Task: estimate the r²SCAN+rVV10 result for As2 Cl6 O1 in P-1.
Answer: formation energy from the elements -0.86 eV per atom

Task: estimate the r²SCAN+U result for Rb2NaCeF6 (rubidium sodium cerium fluoride) in Fm-3m.
Answer: theoretical E_g^dir 2.34 eV

Q: What does r²SCAN give for tetrataenite (FeNi)?
A: The net magnetization is 1.76 μB per atom.
Measurements on FeNi (alloy, Fm-3m) find a saturation moment per atom of 1.64 μB (magnetic induction).

Task: estimate the r²SCAN+rVV10 result for As1 S3 Sb1 in Pnn2.
Answer: formation energy from the elements -0.22 eV per atom

Q: What does HSE06 give for cubic zinc telluride?
A: The theoretical band-gap energy is 2.32 eV.
In experiments on it, the band gap is 2.39 eV (2 K).

Q: What does r²SCAN+rVV10 give for ruthenium tetraoxide (RuO4) in C2/c (remark: doubtful)?
A: The harmonic mean of the directional hole effective masses is 2.370 m_e.

Task: estimate the B3PW91 result for zinc-blende cadmium(II) telluride in F-43m (+1.5% biaxial strain in the (001) plane, other dimensions held).
Answer: theoretical band-gap energy 1.71 eV
Experimentally, unstrained CdTe (F-43m) has a band gap of 1.56 eV (bulk).

Q: What does r²SCAN+D3(BJ) give for rock-salt muriate of potash in Fm-3m (at 2 GPa)?
A: The volume is 27.9 Å^3/atom.
As measured, KCl (Fm-3m) at ambient pressure has a volume of 31.15 Å³/atom (diffraction).

Task: estimate the an optimally tuned hybrid (PBE-based) result for Mg2 O6 Te1 Zn1 in R3.
Answer: optimally tuned short-range exact-exchange fraction 27.9 % and ⟨r²⟩ − ⟨r⟩² of the Wannier function used for tuning 0.92 Å²

Task: estimate the r²SCAN result for ScCuSi (scandium copper silicide) in Pmma.
Answer: net magnetization 0.00 μB per atom

Task: estimate the GGA-PBE result for EuBeH4 (europium beryllium hydride) in Cmcm.
Answer: formation energy from the elements -0.37 eV per atom

Q: What does LDA give for Al1 B2 N2 P1 in I-4m2 (+2.4% biaxial strain in the (001) plane, other dimensions held)?
A: The harmonic mean of the directional hole effective masses is 0.406 m_e, the strain-induced change in total energy is 16.20 meV atom⁻¹ and the mean in-plane stress σ_∥ (positive = tensile) is 11.28 GPa.

Q: What does r²SCAN+rVV10 give for LiMnSb (lithium manganese antimonide) in P4/nmm?
A: The largest local moment is 4.21 Bohr magnetons, the saturation magnetic polarisation J_s is 0.00 T and the ferromagnetic stabilization energy relative to the lowest competing magnetic order is -305 meV per magnetic atom.

Q: What does GGA-PBEsol give for rock-salt BaO in Fm-3m?
A: The net magnetization is 0.00 μB per atom.

Task: estimate the rSCAN result for a 2D sheet of Lu1 S2 Se2 Ta1 (+0.5% biaxial strain in its plane).
Answer: density of states within about 0.2 eV of the Fermi energy 0.088 states/eV per atom

Task: estimate the r²SCAN+rVV10 result for molybdenum monoarsenide (MoAs) in P-6m2.
Answer: ρ_calc 8.86 g/cm3, energy above the convex hull of competing phases 28 meV atom⁻¹, cohesive energy 4.83 eV per atom and electronic density of states at the Fermi level N(E_F) 0.41 per eV per atom

Q: What does r²SCAN+rVV10 give for Li3LuF6 (lithium lutetium fluoride) in C2?
A: The static dielectric constant ε_0 is 7.6.

Q: What does r²SCAN+U+rVV10 give for Br2 F1 Ti1 in Immm?
A: The net magnetization is 0.00 μB per atom.

Task: estimate the a learned potential, harmonic, on a structure that the potential relaxed and DFT didn't result for Ca3 Li1 O6 Sb1 in R-3c (element: Sb).
Answer: wavenumber of the lowest-lying q = 0 optical phonon computed with an ML potential (negative for an unstable mode) 122 cm-1, ML-potential frequency of the top Gamma-point phonon excluding the LO shift 733 cm-1, lowest cell-doubling zone-boundary phonon frequency (MLIP, imaginary modes shown as negative) 42 cm-1, largest imaginary phonon frequency from a machine-learning potential (given as negative, 0 if none) 0 cm-1, highest phonon frequency from a machine-learned interatomic potential 762 cm-1 and first moment of the normalised phonon DOS from a machine-learned potential 335 cm-1

Q: What does PET-OMat-S+D3(BJ) (machine-learned potential) give for GeSSe in P3m1 (-0.5% uniaxial strain along [0001])?
A: The volume is 21.2 Å^3/atom.

Q: What does PBE+D3 give for ordered Mg0.25Cd0.75Te in P-43m?
A: The CBM effective mass is 0.10 m_e.

Task: estimate the HSE06 result for LiIrSe2 (lithium iridium selenide) in P-3m1.
Answer: theoretical E_g^dir 1.81 eV

Q: What does r²SCAN+rVV10 give for thallium monochloride (TlCl) in Pnma?
A: The ρ_calc is 6.74 g/cm3, the energy above the convex hull of competing phases is 18 meV atom⁻¹ and the cohesive energy is 3.03 eV per atom.
As measured, TlCl (Pm-3m) has a density of 7.02 g/cm³ and a cohesive energy of 2.6 eV per atom.

Task: estimate the G0W0 with spin-orbit coupling result for Cs2BiH (cesium bismuth hydride) in Pnma.
Answer: theoretical band-gap energy 1.78 eV